2H-AuAlO2 by r²SCAN => volume 11.1 Å³ per atom
Ti4Mn3Cu (Pmmm, orthorhombic) by r²SCAN => resistivity times mean free path along worst axis 14.2 ×10⁻¹⁶ Ω m², spin polarisation of current 27 %
TiNb3Ga2N2 (P3m1, trigonal) by r²SCAN => resistivity times mean free path along worst axis 90.4 ×10⁻¹⁶ Ω m²
Zn3BeS4 (I-42m, tetragonal) by a hybrid's calculation of manganese's light (HSE06 ΔSCF on r2SCAN+U's structure, scaled to measurement) => energy of Mn²⁺'s emission 2.048 eV